DFT results

Task: estimate the HSE06 hybrid DFT result for HfNb2P [Cmcm].
Answer: calculated energy gap 0.00 eV

Task: estimate the HSE06 hybrid DFT result for La2PTe [R-3m] (remark: without LO-TO splitting).
Answer: highest optical phonon frequency at Γ 254 cm-1

Q: What does r²SCAN+rVV10 give for Sb-121 Mossbauer data on AuBa2Sb3 [#69]?
A: The average Mössbauer isomer shift (IS) referenced to InSb is -0.64 mm/s.

Task: estimate the HISS result for Ta3Nb2 [R-3m].
Answer: bulk elastic modulus 198 GPa

Q: What does PBEsol with spin–orbit coupling give for BiLa5Te4 [#139]?
A: The superconducting critical temperature T_c at μ* = 0.10 is 0.00 K and the superconducting critical temperature T_c at μ* = 0.16 is 0.00 K.

Task: estimate the MS0 result for Ga4N3P [#160].
Answer: average DOS within approximately ±0.2 eV of the Fermi level 0.051 states/eV per atom

Q: What does r²SCAN+rVV10 give for AuCaSrAs [#216]?
A: The stiffness coefficient c11 is 118 GPa, the stiffness coefficient c12 is 21.0 GPa and the stiffness coefficient c44 is 20.5 GPa.

Q: What does r2SCAN meta-GGA give for Ir3Zr5 [#193]?
A: The dν/dP of the highest-wavenumber mode is 1.7 cm-1/GPa, the mode Grüneisen parameter of the highest-frequency phonon is 1.00, the minimum mode Grüneisen parameter for frequencies at or above 50 cm-1 is 1.0 and the bulk modulus is 167 GPa.

Task: estimate the r2SCAN meta-GGA result for ZnCdTeS [#160].
Answer: decomposition energy ΔE_d (compound minus competing phases) 75 meV per atom and cohesion energy 2.63 eV/atom

Task: estimate the r2SCAN meta-GGA result for AuTi4C3 [#194].
Answer: ω_p 3.15 eV, root mean square (RMS) electron velocity on the Fermi surface 3.32 ×10⁵ m/s, resistivity–mean free path product (ρλ) 18.0 ×10⁻¹⁶ Ω m², ω_p,min 3.04 eV, highest plasma frequency ω_p in any direction 3.36 eV and ρ × λ (best axis) 16.2 ×10⁻¹⁶ Ω m²

Task: estimate the HSE06+BSE result for hexagonal lithium peroxide (+2% biaxial strain in the (11-20) plane).
Answer: binding energy of the lowest Q = 0 exciton 2.561 eV

Q: What does HSE06 hybrid DFT give for the C-N pair (C_i–N_i) in silicon?
A: The total spin moment for q = 0 is 1 μB and the total spin moment for q = -1 is 0 μB.

Task: estimate the revM06 result for C8H26Al2N4 [#2] (at 1.5 GPa).
Answer: calculated minimum direct band gap 6.973 eV

Task: estimate the HSE06+BSE result for C8H2F4O4 [#12] (at 4.5 GPa).
Answer: binding energy of the lowest Q = 0 exciton 2.655 eV, energy of the lowest optically active exciton 3.280 eV and refractive index at 589 nm including excitonic effects 1.794

Q: What does r²SCAN+D3(BJ) give for P2Se [#11] (+1.5% biaxial strain in the (001) plane, other dimensions held)?
A: The lowest ω_opt(Γ) (< 0 if imaginary) is 77.19 cm-1.

Q: What does r²SCAN+rVV10 give for ordered Si0.1Ge0.9 [#8] (remark: doubtful)?
A: The electron effective mass m* is 0.12 m_e.

Q: What does r²SCAN+rVV10 give for CaIn2Bi2 [Cmcm]?
A: The average Bader charge of Ca is 1.36 e, the average Bader charge of In is 0.02 e and the average Bader charge of Bi is -0.70 e.

Q: What does r²SCAN+U give for CdMnC2O6 [#148]?
A: The shortest C–O bond length is 1.29 Å, the shortest Mn–O bond length is 2.19 Å and the shortest Cd–O bond length is 2.31 Å.

Task: estimate the r²SCAN+rVV10 result for C16H20CoO10 [#2] (remark: has imaginary modes).
Answer: largest imaginary phonon frequency -42 cm-1, max. phonon frequency 3593 cm-1 and highest LO phonon frequency at Γ 3588 cm-1

When FeF2 (P42/mnm) is measured, the volume is 12.17 Å³/atom (diffraction).
Q: What does r²SCAN+D4 give for rutile FeF2 [P42/mnm]?
A: The V/N is 11.9 Å³ per atom.

Q: What does r2SCAN meta-GGA give for Zn11AuCa [#12]?
A: The stiffness coefficient c46 is 2.6 GPa.

Task: estimate the r2SCAN meta-GGA result for SnNi14Nb [#123].
Answer: Nb-site V_zz -4.08 ×10²¹ V/m², Nb quadrupolar asymmetry parameter η_Q 0.10, abs(C_Q) for Nb 31.5 MHz, highest-frequency Nb NQR line 5.25 MHz, Sn-site V_zz 1.40 ×10²¹ V/m² and Sn quadrupolar asymmetry parameter η_Q 0.66

Task: estimate the r²SCAN+rVV10 result for C3H6F3O3SSe2 [#2].
Answer: electron effective mass m* 0.91 m_e

When BaO (phase not stated) at ambient pressure is measured, the electron mass is 0.59 m_e (600 K, Hall mobility).
Q: What does r2SCAN meta-GGA give for B8 barium oxide (at 12 GPa)?
A: The electron effective mass m* is 0.49 m_e.